Measured properties

GaPH6C2NO4F (P-1, Z = 2, 293 K, diffraction) | measured | cell volume 279.1 Å³
Mg2BN2Cl (Pbca, 48 atoms per cell, diffraction) | measured | cell volume 684.7 Å³
Ca2FeO3Br (P4/nmm, Z = 2) | measured | cell volume 209.5 Å³
Be2B (fluorite type, Fm-3m, Z = 4) | measured | cell volume 101.3 Å³